Simulation summary

r²SCAN+rVV10 predicts that PaAc2Cs2Se6 [C2/m] has a modulus of the Pa atomic spin moment with SO coupling of 0.89 Bohr magnetons and a net μ_spin (SOC) of 0.93 μB per formula unit.
r²SCAN predicts that PdIr4Ta5 [P4/mmm] has an average Bader charge of Ta of 1.22 e, an average Bader charge of Ir of -1.29 e and an average Bader charge of Pd of -0.95 e.
r²SCAN+rVV10 gives a-Si-Ca-O (cation ratio Si:Ca = 71:29) (remark: a learned potential made the glass) a harmonic vibrational heat capacity per unit mass at 500 K of 0.931 J/(g K) and a harmonic vibrational heat capacity per unit mass at 600 K of 0.984 J/(g K).
r²SCAN+U gives V3O4F2 [P-1] a theoretical minimum direct energy gap of 0.55 eV.
CHGNet 0.3.0 (machine-learned potential) gives HgIn4Sb4S [R3m] (+1% uniaxial strain along [1-100]) (remark: without LO-TO splitting) a maximum zone-center phonon frequency (no LO-TO splitting) of 209 cm⁻¹.
r²SCAN predicts that ordered Mg0.25Cd0.25Zn0.5O [I-42m] has a mean atomic volume of 12.8 Å³ per atom.
PBEsol predicts that Y2PtCu [P4/mmm] has a mean density of states in a window of roughly ±0.2 eV centred on EF of 0.648 states/eV per atom, a mean magnitude of the group velocity on the Fermi surface of 5.780 10⁵ m/s, a G_Hill of 38.92 GPa, a Young's modulus (Voigt–Reuss–Hill average) of 103.5 GPa, an elastic tensor component C11 of 153.4 GPa and an elastic tensor component C12 of 70.05 GPa.
r²SCAN+D3(BJ) gives GaInO3 [Cmc21] (+0.75% uniaxial strain along [100]) (remark: without LO-TO splitting) a maximum zone-center phonon frequency (no LO-TO splitting) of 721 cm⁻¹.
HSE06 + spin-orbit coupling gives n-type conduction in scheelite-type AgIO4 a Seebeck coefficient S at T = 600 K and doping concentration 1e+18 cm⁻³ of -462 uV/K, a Seebeck coefficient S at T = 600 K and doping concentration 1e+19 cm⁻³ of -267 uV/K and a Seebeck coefficient S at T = 600 K and doping concentration 1e+20 cm⁻³ of -103 uV/K.
r²SCAN predicts that interstitial gold (Au_{i}) diffusion in zircon-type ZrSiO4 [I41/amd] (q=-1) has a [0 0 1] migration barrier of 0.31 eV and an upper bound on the 3D migration barrier of 0.60 eV.
r²SCAN+U predicts that SrMnTiP3O12 [Cc] has a Mn quadrupolar coupling magnitude of 44.4 MHz, a maximum manganese nuclear quadrupole resonance (NQR) frequency of 12.9 MHz, a Vzz at the Ti nucleus of -1.52 ×10²¹ V/m², a ηQ(Ti) of 0.46, a Ti quadrupolar coupling magnitude of 9.08 MHz and a maximum titanium nuclear quadrupole resonance (NQR) frequency of 1.90 MHz.
r²SCAN predicts that Ti2LiN3 [Immm] has a distance to the convex hull of 0.0 meV atom⁻¹, an atomisation energy per atom of 5.83 eV/atom and a mass density of 4.31 g/cm^3.
r²SCAN gives Ga3La3Si2 [Cmcm] a R(450 nm) of 47 %, a R(550 nm) of 45 %, a R(633 nm) of 50 % and a R(650 nm) of 50 %.
r²SCAN+rVV10 gives C7H13O8N [P1] a C45 of -5.8 GPa, a C46 of -4.8 GPa and a C56 of 4.7 GPa.
r²SCAN gives Ba3Ag8 [Immm] a NN Ag–Ag separation of 2.75 Å and a NN Ba–Ag separation of 3.53 Å.
r²SCAN+U gives UGaBr5 [C2/c] a NN U–Br separation of 2.72 Å and a NN Ga–Br separation of 2.91 Å.
r²SCAN predicts that the (10-12) surface of La3BeCrS7 [P63] (remark: may be polar) has a specific surface energy of 0.73 J/m^2.
r²SCAN predicts that BiPd8Mg2 [C2/m] has a real relative permittivity (n² − k²) at 633 nm of -7.8 and an imaginary permittivity ε″ at 633 nm of 19.
r²SCAN gives a neutral Ag vacancy in YAgSnTe3 [P21/m] (24-atom cell, from the pure elements) a ΔEf of 0.75 eV.
HSE06 gives chalcopyrite InCuSe2 [I-42d] a theoretical E_gap of 0.75 eV. Measurements on it find a band gap of 1.05 eV (chalcopyrite).
r²SCAN with HSE06 band edges predicts that a carbon-on-oxygen substitution (CO) in W2O11P2 [Pnma] (site 4c at 0.33 0.25 0.52, in the growth that favours it most) (remark: further charges may be stable) has a formation energy (EF = Eg/2) of 3.60 eV.
r²SCAN predicts that GaPd3La4 [Pmm2] has a C11 of 80.9 GPa, a C12 of 53.2 GPa, a C13 of 53.0 GPa, a C22 of 85.8 GPa, a C23 of 54.8 GPa and a C33 of 79.8 GPa.
PBEsol predicts that V2Sr2O7 [C2/m] has a bulk elastic modulus of 64 GPa.
RPA+ on r²SCAN's orbitals gives interstitial carbon (C_{i}) diffusion in β-Ga2O3 (q=0) (remark: this method missed its lab check) a [0 1 0] migration barrier of 1.84 eV.
r²SCAN+D3(BJ) gives SbPOCl8 [Pnma] (at 1 GPa) a theoretical min. direct gap of 2.358 eV.
r²SCAN+D3(BJ) gives C4H5N3O5 [P-1] (at 1 GPa) an a of 6.134 Å, a lattice parameter b of 6.758 Å, a c lattice constant of 7.872 Å, a mass density of 1.925 g/cm^3, an avg. NN distance rNN of 1.137 Å and a shortest H nearest-neighbour distance of 0.972 Å. As measured, C4H5N3O5 (P-1) has a = 6.302, b = 6.923, c = 8.233 Å (single crystal, 170 K, single-crystal X-ray diffraction, on the paper's own axes).
r²SCAN predicts that Ca2LaTaN4 [Pmn21] (at 600 K) has a 50% quantile of the κL-weighted phonon frequency distribution of 49 cm⁻¹ and a 90% quantile of the κL-weighted phonon frequency distribution of 161 cm⁻¹.
PET-MAD-S 1.6+D3(BJ) (machine-learned potential) predicts that Rh3P3I5Br [P31m] has an elastic tensor component C44 of 8.02 GPa and a Poisson's ratio (Hill) of 0.306.
r²SCAN+rVV10 with HSE06 band edges gives a europium-on-calcium substitution (EuCa) in Ag2CaSiSe4 [I222] a number of unpaired spins in charge state 0 of 7.
r²SCAN with HSE06 band edges predicts that a germanium-on-phosphorus substitution (GeP) in Fe2MoP12 [Pbcn] (site 8d at 0.17 0.02 0.8) has a (0/−1) thermodynamic transition level above the valence band edge of 0.04 eV and a (0/−1) thermodynamic transition level below the conduction band edge of 0.59 eV.
r²SCAN predicts that Zn7Ni3 [C2/m] has an enthalpy of formation of -0.18 eV/atom.
r²SCAN+rVV10 predicts that Ce2AsBr2 [P-3m1] has a NN Ce–As separation of 2.97 Å and a NN Ce–Br separation of 3.05 Å.